## B1 LiF
DFT (LDA) results
average volume per atom: 7.5 Å³/atom
measured: volume 8.17 Å³/atom (diffraction)

## AuLiO2 (C2/m)
DFT-PBE results
average volume per atom: 11.8 Å³/atom

## AuGe2SbTe4 (Cmmm)
r2SCAN+rVV10 results
average volume per atom: 26.6 Å³/atom

## AgICl2 (Ibam)
r2SCAN+D4 results
average volume per atom: 31.1 Å³/atom

## IrY2LaI3 (P2_1/m)
r2SCAN+rVV10 results
average volume per atom: 32.8 Å³/atom

## cubic diamond (C), P = 6 GPa
DFT-r2SCAN results
average volume per atom: 5.6 Å³/atom
measured: C (Fd-3m) at ambient pressure: volume 5.67 Å³/atom (303 K, diffraction)

## rock-salt ScS (Fm-3m)
DFT-PBEsol results
average volume per atom: 17.0 Å³/atom
measured: volume 17.23 Å³/atom (diffraction)

## Ni2VNbB2 (P2_1/m)
DFT-r2SCAN results
average volume per atom: 10.2 Å³/atom

## CuSrPF (P4/nmm)
DFT-PBEsol results
average volume per atom: 16.6 Å³/atom

## TaTiC2 (R-3m)
DFT (LDA) results
average volume per atom: 10.2 Å³/atom

## KAuBr3 (I4/mmm)
r2SCAN+rVV10 results
average volume per atom: 31.8 Å³/atom

## TaCu2Li3O6 (C2/c)
DFT-r2SCAN results
average volume per atom: 9.5 Å³/atom

## SnBa2CsS4Cl (I4/mcm)
r2SCAN+rVV10 results
average volume per atom: 29.9 Å³/atom
measured: SnBa2CsS4Cl (P21/c): volume 30.44 Å³/atom (153 K, diffraction)

## rocksalt TiC (Fm-3m)
MEAM (force field) results
average volume per atom: 10.8 Å³/atom
measured: volume 10.13 Å³/atom (diffraction)

## Sc5B4N3 (P-3m1)
DFT-PBE results
average volume per atom: 10.8 Å³/atom

## Fe2OF4 (C2/m)
r2SCAN+U results
average volume per atom: 13.5 Å³/atom

## SnSb2As2 (R-3m)
rev-vdW-DF2 results
average volume per atom: 25.4 Å³/atom

## Be2CaP2 (P-3m1)
DFT-r2SCAN results
average volume per atom: 16.1 Å³/atom

## TaOsK2O6 (P4/mmm)
DFT-r2SCAN results
average volume per atom: 12.2 Å³/atom

## Be4CaBaN4 (Cccm)
r2SCAN+rVV10 results
average volume per atom: 11.9 Å³/atom

## alpha-GaN
PBEsol+D3 results
average volume per atom: 11.7 Å³/atom
measured: volume 11.52 Å³/atom (diffraction)

## SrIF (P6_3/mmc)
DFT-r2SCAN results
average volume per atom: 26.3 Å³/atom

## GdCrRuB6 (Imm2)
DFT-r2SCAN results
average volume per atom: 9.6 Å³/atom

## Tl2MoO4 (Fd-3m)
DFT-r2SCAN results
average volume per atom: 19.0 Å³/atom
measured: Tl2MoO4 (P-3m1): volume 19.68 Å³/atom (350 K, diffraction)

## ScZrCu2 (P4/mmm)
DFT-r2SCAN results
average volume per atom: 17.1 Å³/atom

## PbMnTeI2 (P3m1)
r2SCAN+rVV10 results
average volume per atom: 34.1 Å³/atom

## BiLiSe2 (R-3m)
PET-OMAD-S (machine-learned potential) results
average volume per atom: 23.3 Å³/atom

## BiTeBr (P3m1)
r2SCAN+D4 results
average volume per atom: 35.6 Å³/atom

## CrNa2Te2 (C2/m)
r2SCAN+rVV10 results
average volume per atom: 28.5 Å³/atom

## Ta2O3F4 (P4/m)
DFT-HSE06 results
average volume per atom: 16.7 Å³/atom

## yuanjiangite (SnAu)
DFT-r2SCAN results
average volume per atom: 23.0 Å³/atom
measured: volume 22.35 Å³/atom (diffraction)

## Ag3NaS2 (Fd-3m)
r2SCAN+rVV10 results
average volume per atom: 19.3 Å³/atom
measured: volume 19.66 Å³/atom (diffraction)